Simulation summary

SmEr$_3$S$_6$ (P2$_1$/m, #11) was studied in r²SCAN (remark: without LO-TO splitting), where its ω$_{max}$(Γ) equals 351 1/cm.
In$_{15}$IrV$_{15}$AsO$_{64}$ (P1, #1) was studied in r²SCAN, where its net magnetization equals 0.00 Bohr magnetons per atom.
Within PBEsol, a neutral magnesium monovacancy (next to 3 Hf, 3 Mg and 8 Pt) in Mg$_2$HfPt$_3$ (P$\bar{3}$m1, #164) (36-atom cell) is found to have a DOS within ~0.4 eV of E$_F$ of 0.464 states/eV per atom.
Within r²SCAN, TbNiGa2 (Cmcm) is found to have a Δa/a$_0$ in percent at a ΔV/V$_0$ of 1% of 0.10, a percent change in lattice parameter b per 1% change in volume of 0.53 and a Δc/c$_0$ in percent at a ΔV/V$_0$ of 1% of 0.37.
Within PBEsol, AlIr2Sn2 (P-3m1) (remark: without LO-TO splitting) is found to have an ω$_{max}$(Γ) of 290 1/cm.
Within r2SCAN+rVV10, Pt$_3$Cd (P4/mmm, #123) (on the lattice of Pt3Au) is found to have a DOS within ~0.2 eV of E$_F$ of 1.027 states/eV per atom and an average Fermi velocity of 3.841 10⁵ m/s.
the orthorhombic SnS(100)/hexagonal CdS(10$\bar{1}$0) interface was studied in r2SCAN+rVV10 (remark: this method missed its lab check), where its valence-band offset (film minus the substrate) equals 0.89 eV and its conduction-band offset (film minus the substrate) equals 0.35 eV. Experimentally, the interface of SnS with CdS has a valence band offset of 1.59 eV (SnS's edge is the higher, film, chemical bath SnS on chemical bath CdS, XPS) and a conduction band offset of 0.24 eV (SnS's edge is the higher, film, electrodeposited SnS; from valence offset and gaps, XPS).
Within PBEsol, EuZn$_3$In (I4mm, #107) is found to have a net magnetization of 1.40 Bohr magnetons per atom.
La2Ni17 (R-3m) was studied in r²SCAN (remark: doubtful: it includes the strain energy of another functional's geometry), where its formation energy from the elements equals -0.13 eV atom⁻¹.
Within r2SCAN+rVV10, W(110) (Im$\bar{3}$m)/orthorhombic SrNbO$_3$(101) is found to have an ideal work of separation (W$_{sep}$) of 2.95 J/m^2, a shortest interfacial contact distance of 2.12 Å and a work function of the film minus that of the substrate of 2.83 eV.
Within r²SCAN, ScFe4P12 (Im-3) is found to have a bare Drude plasma energy of 1.59 eV, a lowest plasmon energy of 22.06 eV, a solar absorptance α$_s$ (opaque) of 56 %, a T$_{vis}$ of a 10 nm film of 27 % and an average interband contribution to Im(ε) in the 800–2500 nm range of 9.3.
Within r²SCAN, β-SbO2 (C2/c) is found to have a C11 of 272 GPa, a C12 of 54.6 GPa, a C13 of 53.8 GPa, a C22 of 195 GPa, a C23 of 67.3 GPa and a C33 of 180 GPa.
Holes in InP3 (R-3m) was studied in r2SCAN + spin-orbit coupling (remark: The undoped crystal's own electrons and holes change the coefficient by 10 μV/K or more up to 10²¹ per cm³ at 300 K, up to 10²¹ at 600 K and up to 10²¹ at 900 K, and the second set's often at heavier doping and lower temperature too. Those values hang on the overlap, and on giving electrons and holes the same relaxation time. r2SCAN can close a real gap. HSE06 gives these bands no gap), where its S (900 K, doping 1e+18 cm⁻³) equals 27 μV/K, its S (900 K, doping 1e+19 cm⁻³) equals 28 μV/K, its S (900 K, doping 1e+20 cm⁻³) equals 32 μV/K and its S (900 K, doping 1e+21 cm⁻³) equals 55 μV/K.
A sheet of ZrSiTe (+3% uniaxial strain along a shortest lattice vector) was studied in PBEsol (remark: without LO-TO splitting), where its ω$_{max}$(Γ) equals 335 1/cm.
Within r2SCAN + spin-orbit coupling, electron transport in La$_2$Ti$_2$O$_7$ pyrochlore is found to have a S (600 K, doping 1e+18 cm⁻³) of -732 μV/K, a S (600 K, doping 1e+19 cm⁻³) of -534 μV/K, a S (600 K, doping 1e+20 cm⁻³) of -342 μV/K and a S (600 K, doping 1e+21 cm⁻³) of -184 μV/K.
AgAlTe$_2$ (I$\bar{4}$2d, #122) was studied in HSE06+D3, where its calculated direct band gap equals 2.31 eV, its mass per unit volume equals 5.54 g/cm3 and its energy above the lowest-energy combination of other phases equals -28 meV/atom. As measured, it has a band gap of 2.27 eV (300 K, room-temperature measurement quoted from Tell et al.).
Within r²SCAN, NiRh3Ge (Cmcm) is found to have a net magnetization of 0.00 Bohr magnetons per atom.
Within rev-vdW-DF2, Ta$_2$MnS$_2$Se$_4$ (P3m1, #156) (spins alternating (0001) planes) is found to have a DOS within ~0.4 eV of E$_F$ of 0.657 states/eV per atom, a largest local magnetic moment (spin contribution) of 2.575 μ_B and an E − E$_{FM}$ (FM-initialized reference) of -2.82 meV per Mn atom.
Within r2SCAN+rVV10, LaCu$_2$Sb$_2$O$_4$Te$_2$ (I4/mmm, #139) is found to have a Re ε$_r$ at 633 nm wavelength of 3.8 and an imaginary part of the dielectric function at 633 nm of 5.7.
Within r2SCAN+rVV10, C15H19ClN2OS (P-1) is found to have an E$_{hull}$ of 174 meV/atom, an atomization energy per atom of 4.68 eV atom⁻¹ and a mass per unit volume of 1.39 g/cm3.
CaTiPt$_2$Zn (I$\bar{4}$m2, #119) was studied in r²SCAN, where its compression modulus equals 113 GPa.
Cs$_2$VBr$_5$ (I4mm, #107) was studied in r2SCAN+U+rVV10, where its net magnetization equals 0.25 Bohr magnetons per atom.
Within r2SCAN+rVV10 with HSE06 band edges, the tetragonal CdZnTe$_2$(112) [zincblende (110)]/monoclinic Cu$_2$SiS$_3$(010) interface is found to have a valence-band offset (film minus the substrate) of 0.45 eV and a conduction-band offset (film minus the substrate) of -0.53 eV.
ScFeNiSi2 (I-4m2) was studied in r²SCAN, where its Si 3p orbital occupancy per atom equals 3.2 and its Si 3p-band center vs. E$_F$ (occupied states) equals -3.79 eV.